| Formula | Space group | Case | expt. | Theory | Average volume per atom [Å³ per atom] |
|---|---|---|---|---|---|
| MgPtAu6 | I4/mmm | - | - | r2SCAN meta-GGA | 17.1 |
| MgCoGa2 | No. 63 | - | - | r2SCAN meta-GGA | 15.2 |
| Sr8InSn2 | No. 12 | - | - | r2SCAN meta-GGA | 41.4 |
| Ti8Fe2InGa5 | I4/mmm | - | - | r2SCAN meta-GGA | 15.3 |
| Ag2PSe4 | No. 121 | - | - | r2SCAN meta-GGA | 27.1 |
| Pb6HfO8 | Fm-3m | - | - | SevenNet-0 (machine-learned potential) | 18.6 |
| CuIr3 | Cmmm | - | - | r2SCAN meta-GGA | 13.7 |
| BaRhSiN | No. 129 | - | - | r2SCAN meta-GGA | 18.4 |
| SrGeP2O8 | No. 12 | - | SrGeP2O8 (C2/c): volume = 12.17 Å³/atom (293 K, diffraction) | vdW-DF3-opt1 | 12.1 |
| LaY5Cl6 | No. 8 | - | - | rVV10 | 28.7 |
| RbHgBi | No. 194 | - | - | r2SCAN+rVV10 | 38.4 |
| Rb3Sb2Br9 | P-3m1 | - | volume = 37.89 Å³/atom (diffraction) | r2SCAN meta-GGA | 37.2 |
| HfZrIr2As2 | No. 115 | - | - | r2SCAN meta-GGA | 19.0 |
| InAl2AsSb2 | P3m1 | - | - | MS1 | 29.2 |
| LaScAg2Cd2P4 | P3m1 | - | - | r2SCAN meta-GGA | 21.0 |
| V4W4Sn | No. 44 | external pressure of 8 GPa | - | MACE-MPA-0 (machine-learned potential) | 15.0 |
| Zn2SnSiO6 | R3 | - | - | rigid-ion Morse (force field) | 9.9 |
| Ba2SeH2 | No. 139 | - | - | r2SCAN meta-GGA | 24.3 |
| Y2H2TeSe | P-3m1 | - | - | r2SCAN meta-GGA | 18.2 |
| Rb4YI7 | C2/m | - | - | r2SCAN+rVV10 | 51.1 |
| Sc(NO3)2(OH)·3H2O | P-1 | - | - | r2SCAN+rVV10 | 9.4 |
| RbAuSiS3 | No. 12 | - | - | r2SCAN+rVV10 | 26.8 |
| BaIn2P2 | No. 11 | - | volume = 26.92 Å³/atom (90 K, diffraction) | r2SCAN+rVV10 | 27.2 |
| Fr2TlLuF6 | No. 225 | - | - | r2SCAN meta-GGA | 22.3 |